Computed values

ordered Mg2.5Hg0.5In1.5Al0.5 (space group R3m) by PBE => calculated band gap 0.00 eV
CaLa2GeI4 (space group P-3m1), gap: G0W0, wavelength: 1064, thickness: 500 by r2SCAN+rVV10 with independent particles and G0W0's gap, at long wavelengths => long-wave refractive index by independent particles 2.81, long-wave birefringence by independent particles 0.475
SrPbO3 (space group R-3) by a calculation of effective masses (r2SCAN on HSE06's structure, without spin-orbit coupling) => hole mass in the lightest direction 3.88 mₑ, hole mass in the heaviest direction 5.12 mₑ, holes' distance to the next band at their edge 0.15 eV, electrons' least distance to the next band, among the states near their edge 2.59 eV, holes' least distance to the next band, among the states near their edge 0.00 eV
Sr2GeTcO6 (space group P63/mmc) by r2SCAN => formation energy -2.39 eV/atom
TiWRuAl (space group F-43m) by r2SCAN => elastic Debye temperature 334.0 K
Na2LiICl4 (space group C2/m) by r2SCAN+rVV10 => formation energy -1.63 eV/atom
NaTaO3 (space group Imma) by r2SCAN+rVV10 => density 7.16 g/cm³, cohesive energy 6.54 eV/atom; vs experiment: NaTaO3 (perovskite type, Pnma): density 7.119 g/cm³ (X-ray cell volume)
Ru2Co3Al5 (space group P-6m2) by PBE => density 6.211 g/cm³, mean distance to the nearest neighbour 2.561 Å, lattice constant a 2.718 Å, lattice constant c 21.47 Å, mean distance from the Al site to its 12 nearest neighbours 2.760 Å
K4BrF3 (space group Pm-3m) by LDA => hole mass (harmonic mean over directions) 1.153 m_e, shear modulus (Hill average) 14.94 GPa, Young's modulus (Hill average) 38.32 GPa, highest zone-centre vibration of the computed cell 288.4 cm⁻¹, Poisson's ratio (Hill average) 0.282, longitudinal speed of sound in a polycrystal 4.269 km/s
Sr3TcN3 (space group P63/m) by PBEsol => density 4.91 g/cm³, states at Fermi level 0.65 per eV per atom
double perovskite Cs2BiInBr6 (space group Fm-3m) by r2SCAN+rVV10, averaged at 300 K => mean hole mass 0.06 mₑ
Tl2Se2Br (space group I4/mmm) by r2SCAN+rVV10, from the optical spectrum => plasma energy of the free electrons 5.68 eV
ReCoB (space group Pnma) by r2SCAN => volume 9.8 Å³/atom; vs experiment: volume 9.94 Å³/atom (diffraction)
ordered Si0.5Ge0.5 (space group P-6m2) by PBEsol => shear modulus (Hill average) 56.19 GPa, Young's modulus (Hill average) 137.1 GPa, elastic constant C11 167.7 GPa, elastic constant C12 45.79 GPa, elastic constant C13 29.48 GPa
CoCuSn2 (space group Pmn21) by PBEsol (remark: doubtful: it includes the strain energy of another functional's geometry) => formation energy -0.02 eV/atom
RbLiS (space group P4/nmm) by r2SCAN => calculated least direct gap 3.48 eV
ordered In0.5Ga0.125Al0.375N (space group Cm) by LDA => hole mass (harmonic mean over directions) 0.381 m_e
AcAu2 (space group P6/mmm), wavelength: 633, thickness: 10 by PBE, from the optical spectrum => plasma energy of the free electrons 5.19 eV
A-type Y2O3 by r2SCAN => net magnetic moment 0.00 μB/atom
CsNd2Te6 (space group I4/mmm) by r2SCAN+rVV10 => volume 34.6 Å³/atom
TlAl4P3S2(0 0 1) surface (space group P-4m2) by r2SCAN+rVV10 => surface semilocal ionisation energy 4.22 eV, surface semilocal electron affinity 2.28 eV
ordered W0.5Mo0.5O3 (space group P4mm), at a pressure of 1.5 GPa by PBE0@PBE => calculated band gap 2.42 eV
ordered Ta0.5Nb0.5OCl2 (space group Cm) by r2SCAN+rVV10 => density 4.66 g/cm³, energy above competing phases 24 meV/atom, cohesive energy 5.40 eV/atom
(C12H8Cl)Cl (space group P-1) by r2SCAN+D4 => density 1.53 g/cm³, energy above competing phases 242 meV/atom